(010)-oriented orthorhombic ordered RbAuSe₀.₅Te₀.₅ surface [Amm2, #38], 3.5 Å film by DFT-r2SCAN (remark: doubtful: the cells may differ in a second way, such as a distortion that only some of them made, so their differences needn't come from the stated change) → surface electron affinity 2.26 eV
tetragonal MgZrZn₂ [P4/mmm, #123] by r2SCAN+rVV10 → formation energy -0.24 eV/atom
tetragonal Ca₄SnTe₅ [I4/mmm, #139], at 300 K by r2SCAN+rVV10 → frequency below which heat is carried (50%) 56 cm-1, frequency below which heat is carried (90%) 95 cm-1
Rb2As3 [Fmmm] by r2SCAN+rVV10 → bulk over shear modulus 2.09, longitudinal sound speed 2.65 km/s, transverse sound speed 1.44 km/s, mean sound speed 1.60 km/s, Debye temperature 147 K, minimum lattice thermal conductivity 0.29 W/(m K)
monoclinic K₂LaPuO₄ [P2/m, #10] by DFT-r2SCAN → mean electron effective mass 4.30 m_e
chalcopyrite silver aluminum sulfide, aluminum-site vanadium, 1 in 8 by DFT (LDA) → calculated gap between filled and empty levels 0.449 eV
orthorhombic CsAuNpS₃ [Cmcm, #63] by r2SCAN+rVV10 → volume 26.8 Å³/atom
tetragonal Rh₃Ir₂Zn [P4/mmm, #123] by DFT-r2SCAN → shear modulus 144 GPa, Young's modulus 365 GPa, Poisson ratio 0.27, density 15.2 g/cm³, hydrostatic bulk modulus 265 GPa, universal anisotropy index 0.31
hexagonal ordered RbZnAs₀.₅P₀.₅ [P6̄m2, #187], P_Zn center, site 1c at 1/3 2/3 0, in the growth that favours it most by r2SCAN+rVV10 with HSE06 band edges (remark: further charges may be stable) → formation energy with Fermi level in mid gap 1.47 eV
B4 zinc oxide, Hᵢ-N_O by DFT-HSE06 → binding energy (positive if they attract) (Fermi level at mid-gap) 1.38 eV, binding energy (positive if they attract) (Fermi level at the conduction band's bottom) 1.50 eV, binding energy (positive if they attract) (between neutral defects) 2.64 eV
orthorhombic zinc selenide [Cmc2₁, #36] by DFT-r2SCAN → volume 22.8 Å³/atom; vs experiment: ZnSe (F-43m): volume = 22.76 Å³/atom (diffraction)
GaS [C2/m] by r2SCAN+rVV10 (remark: without LO-TO splitting) → highest zone-center phonon frequency 376 cm-1; vs experiment: GaS (hexagonal layered, P63/mmc): highest zone-centre phonon = 360 cm⁻¹ (300 K, Raman spectroscopy)